Experimental results

## PH5C2O6 (P21/c, 56 atoms per cell, diffraction)
Lab-measured results
volume of the unit cell: 570.7 Å³, or 10.19 Å³ per atom

## HgBa2CuO4 (P4/mmm, Z = 1)
Lab-measured results
volume of the unit cell: 143 Å³, or 17.87 Å³ per atom

## CsBrO3 (R3m, hexagonal axes, 15 atoms per cell, 298 K, X-ray powder diffraction)
Lab-measured results
volume of the unit cell: 301.7 Å³, or 20.11 Å³ per atom

## Y2O3 (cubic bixbyite, Ia-3, 80 atoms per cell, ceramic, 300 K, XRD)
Lab-measured results
volume of the unit cell: 1194 Å³, or 14.93 Å³ per atom

## LaNi3Mn2 (CaCu5 type, P6/mmm, Z = 1, powder, nominal composition, neutron diffraction)
Lab-measured results
volume of the unit cell: 96.1 Å³, or 16.02 Å³ per atom